First-principles data

- C7H11N3O5 [No. 4]: r²SCAN+rVV10 volume 8.3 Å³/atom
- Magnéli phase Ti9O17: r²SCAN+U volume 10.6 Å³/atom [lab value: volume = 10.45 Å³/atom (diffraction)]